Measured properties

| compound | volume of the conventional unit cell [Å³], measured |
|---|---|
| BaEr2ZnO5 (Pnma, 36 atoms per cell, diffraction) | 489.9 |
| ZrZnNi4 (F-43m, 24 atoms per cell, powder, X-ray diffraction) | 313.3 |
| C20H19F (P-1, 80 atoms per cell, 296 K, diffraction) | 740.3 |
| K2Sn(OH)6 (R-3, hexagonal axes, Z = 3, single crystal, single-crystal X-ray diffraction) | 474.8 |